Computed values

According to HSE06 hybrid DFT, Pb3CuO4 [#63] has a calculated minimum direct band gap of 2.67 eV and a calculated electronic band gap Eg with SOC included of 2.59 eV.
According to HSE06 hybrid DFT, Li4Sn3O8 [R-3m] has a calculated minimum direct band gap of 3.99 eV, a calculated electronic band gap Eg with SOC included of 3.99 eV, a crystal density of 5.27 g/cm3 and a formation energy with respect to competing phases of 131 meV per atom.
According to HSE06 hybrid DFT, Ca2PbMgBr8 [#10] has a calculated minimum direct band gap of 4.67 eV, a calculated electronic band gap Eg with SOC included of 3.61 eV and a calculated smallest same-k valence-to-conduction gap with SOC of 3.82 eV.
At the HSE06 hybrid DFT level, AgCdBeAlS4 [#7] shows a calculated minimum direct band gap of 3.39 eV.
According to r2SCAN+U, perovskite NdMnO3 (remark: 4f levels left out) has a calculated minimum direct band gap of 0.21 eV and a calculated electronic band gap Eg with SOC included of 0.19 eV.
According to HSE06 hybrid DFT, GaSe2 [#2] has a calculated minimum direct band gap of 1.36 eV and a calculated electronic band gap Eg with SOC included of 1.34 eV.
At the r2SCAN+rVV10 level, IrICl2 [P-1] shows a calculated minimum direct band gap of 1.77 eV and a calculated electronic band gap Eg with SOC included of 1.62 eV.
According to r2SCANh, NiAlTeO6 [#7] has a calculated minimum direct band gap of 1.75 eV, a calculated electronic band gap Eg with SOC included of 1.28 eV, a crystal density of 5.87 g/cm3 and a formation energy with respect to competing phases of 52 meV per atom.
At the HSE06 hybrid DFT level, CuScCr4S8 [#216] shows a calculated minimum direct band gap of 2.28 eV.
According to r2SCAN meta-GGA, Ba3Ti3O6(BO3)2 [#189] has a calculated minimum direct band gap of 3.00 eV.
Experimentally, InSb2S4Cl (C2/m) has a band gap of 1.8 eV (UV-vis diffuse reflectance). According to evGW0, InSb2S4Cl [#12] (geometry from r2SCAN plus rVV10 nonlocal correlation) has a calculated minimum direct band gap of 2.50 eV.
At the r2SCAN+rVV10 level, NaTlCa2Cl8 [#10] shows a calculated minimum direct band gap of 2.52 eV and a calculated electronic band gap Eg with SOC included of 2.41 eV.
According to HSE06 hybrid DFT, Tl2PtS2 [#55] has a calculated minimum direct band gap of 1.32 eV, a calculated electronic band gap Eg with SOC included of 0.33 eV and a calculated smallest same-k valence-to-conduction gap with SOC of 1.12 eV.
At the PBE0 level, Ba2Tc3O8 [#65] shows a calculated minimum direct band gap of 2.92 eV, a crystal density of 7.10 g/cm3 and a formation energy with respect to competing phases of 66 meV per atom.
According to HSE06 hybrid DFT, Li2ThAs2 [#164] has a calculated minimum direct band gap of 1.84 eV, a calculated electronic band gap Eg with SOC included of 1.36 eV and a calculated smallest same-k valence-to-conduction gap with SOC of 1.68 eV.
According to HSE06 hybrid DFT, NaZr2(PO4)3 [#167] has a calculated minimum direct band gap of 6.20 eV and a calculated electronic band gap Eg with SOC included of 6.20 eV.
According to HSE06 hybrid DFT, K2Li2CdF6 [#12] has a calculated minimum direct band gap of 6.99 eV and a calculated electronic band gap Eg with SOC included of 6.99 eV.
At the HSE06 hybrid DFT level, AgBi2SbO6 [R3] shows a calculated minimum direct band gap of 3.99 eV, a calculated electronic band gap Eg with SOC included of 3.27 eV and a calculated smallest same-k valence-to-conduction gap with SOC of 3.43 eV.
According to r2SCAN meta-GGA, ThAgPO [#129] has a calculated minimum direct band gap of 0.49 eV.
According to HSE06 hybrid DFT, CaCuPtO4 [#15] has a calculated minimum direct band gap of 3.07 eV and a calculated electronic band gap Eg with SOC included of 2.80 eV.
According to HSE06 hybrid DFT, NaAgInF6 [#102] has a calculated minimum direct band gap of 2.50 eV.
At the HSE06 hybrid DFT level, Li3Tl3PtO8 [#166] shows a calculated minimum direct band gap of 2.01 eV, a calculated electronic band gap Eg with SOC included of 1.85 eV and a calculated smallest same-k valence-to-conduction gap with SOC of 1.85 eV.
In the lab, LuFeO3 (Pnma) shows an optical gap of 2.06 eV (orthorhombic perovskite, powder, UV-visible absorbance). At the r2SCAN+D4 level, orthorhombic LuFeO3 shows a calculated minimum direct band gap of 1.66 eV.
At the r2SCAN+rVV10 level, C4H3KN2O2S [#13] shows a calculated minimum direct band gap of 3.39 eV.